When BaSrNi4Ge2 (P-6m2, No. 187) is calculated with r2SCAN, the bulk modulus B is 78 GPa.

When Cs2CeI6 (Fm-3m, No. 225) is calculated with PBEsol, the bulk modulus B is 11 GPa.

We ran r2SCAN+U on Rb2FeF5 (Pnma) and found that its bulk modulus B is 37 GPa.

We ran r2SCAN+U on Tm2Mo2O7 (Cmc21) and found that its bulk modulus B is 125 GPa.

When AgCuFe2Se4 (I-4, No. 82) is calculated with r2SCAN, the bulk modulus B is 64 GPa.

When CdPtRh2O6 (Cmmm, No. 65) is calculated with r2SCAN, the bulk modulus B is 213 GPa.

We ran r2SCAN on BaNb10SiO19 (P63, No. 173) and found that its bulk modulus B is 181 GPa.

In the lab, CeO2 (Fm-3m) shows a bulk modulus of 230 GPa (fluorite). We ran r2SCAN on ceria (CeO2) (Fm-3m) and found that its bulk modulus B is 192 GPa.

Measurements on Bi2Al4O9 (Pbam) find a bulk modulus of 122 GPa (synchrotron powder XRD in diamond anvil cell). We ran r2SCAN on Bi2Al4O9 (Pbam) and found that its bulk modulus B is 122 GPa.

When Y2CuIn3 (P3m1, No. 156) is calculated with r2SCAN, the bulk modulus B is 69 GPa.

When MnSi2O5 (C2/c, No. 15) is calculated with r2SCAN+U, the bulk modulus B is 159 GPa.

When Ag2CdSiSe2Te2 (Fmm2, No. 42) is calculated with PET-MAD-S 1.6 (machine-learned potential), the bulk modulus B is 47 GPa.

In the lab, MgCr2O4 (Cmcm) shows a bulk modulus of 185.4 GPa (with its pressure derivative fixed at 4, by x-ray diffraction under pressure). We ran PBE on MgCr2O4 (Cmcm, No. 63) and found that its bulk modulus B is 183 GPa.

We ran r2SCAN+U on RaCr2O6 (Cmcm, No. 63) and found that its bulk modulus B is 45 GPa.

When CuCrV4O12 (C2, No. 5) is calculated with r2SCAN+U, the bulk modulus B is 74 GPa.

We ran r2SCAN on TaPd9In2 (P4/mmm, No. 123) and found that its bulk modulus B is 176 GPa.